## WVAs4 [Cm, No. 8]
r2SCAN + spin-orbit coupling results
orbital moments (spins along b, V): -0.022 μB
orbital moments (spins along b, W): -0.020 μB
orbital moments (spins along [0.73 0 1], V): -0.023 μB

## Zr6RhSn2 [P-62m]
r2SCAN results
volume: 21.9 Å³ per atom

## Hf2C [Fd-3m, No. 227]
MS-PBEl results
volume: 16.3 Å³ per atom

## monoclinic wolframite-type cupric tungstate
r2SCAN+U results
bulk modulus: 151 GPa
experiment: CuWO4 (triclinic cuproscheelite, P-1): bulk modulus 139 GPa (high-pressure powder x-ray diffraction)

## C2H6Zn [P21/c, No. 14]
B3LYP results
computed smallest direct gap: 6.008 eV

## MgSiO3/GaN gate stack
r2SCAN with hybrid band edges results
remark: a learned potential made the glass; this method failed a lab check: barrier for electrons
electron barrier: 2.912 eV

## NiCo5Mg2B2 [P4/mbm, No. 127]
r2SCAN results
site moments (Ni): 0.85 μB
site moments (B): -0.06 μB

## ScSn in contact with HfSiO4
r2SCAN results
remark: a learned potential made the glass
work function of the parted electrode: 3.115 eV
unrelaxed work of separation: 1.870 J/m²